DFT results

[DFT (PBEsol)] Na2BeGeSe3S in P1, (001) in-plane biaxial strain of +1.5%: static dielectric constant = 10.8
[r2SCAN meta-GGA] LiLa4MoRe2O12 in P-1, (112) surface: surface ionization energy = 3.61 eV
[r2SCAN+rVV10] ordered Ba0.2Sr0.8S in Immm: electron density of states mass = 1.1 m_e, effective density of conduction states at 300 K = 2.8e+19 per cm³, distance to the next conduction band = 0.08 eV, hole mass = 0.91 m_e, hole density of states mass = 1.8 m_e, effective density of valence states at 300 K = 6e+19 per cm³
[r2SCAN meta-GGA] SrScAsH2 in Cmcm, at 600 K: lattice thermal conductivity (a) = 6.1 W/(m K), lattice thermal conductivity (b) = 3.3 W/(m K), lattice thermal conductivity (c) = 4.7 W/(m K)
[r2SCAN meta-GGA] Tb3Zn2Ga in P-3m1: bulk modulus = 67 GPa
[HSE06 hybrid DFT] YIn3 in P63/mmc: calculated band gap = 0.00 eV [measured: YIn3 (Pm-3m): band gap = 0 eV (a metal, no gap)]
[r2SCAN meta-GGA] CdPb3S2Se2 in Pmm2, with the lattice vectors of MgPb3S2Se2 (remark: without LO-TO splitting): highest zone-center phonon = 203 cm-1
[PET-OMat-S (machine-learned potential)] HfTe in I41md: lowest optical phonon at the zone centre (negative if imaginary) = 89.39 cm⁻¹
[AM05] CaPd2Zn2 in I4/mmm: volume = 18.3 Å³/atom
[r2SCAN meta-GGA] Ti5Si2Te2 in Cmce: volume = 17.6 Å³/atom
[r2SCAN+U] CrV(PO4)2 in P1: elastic constant (C44) = 64.4 GPa, elastic constant (C55) = 61.0 GPa, elastic constant (C66) = 61.9 GPa, elastic constant (C14) = -9.0 GPa, elastic constant (C15) = -14.0 GPa, elastic constant (C16) = -8.1 GPa
[r2SCAN meta-GGA] Co2NiGa8 in Cmmm: colour CIELAB (L*) = 74, colour CIELAB (a*) = 3, colour CIELAB (b*) = -4, colour CIELAB (C*) = 4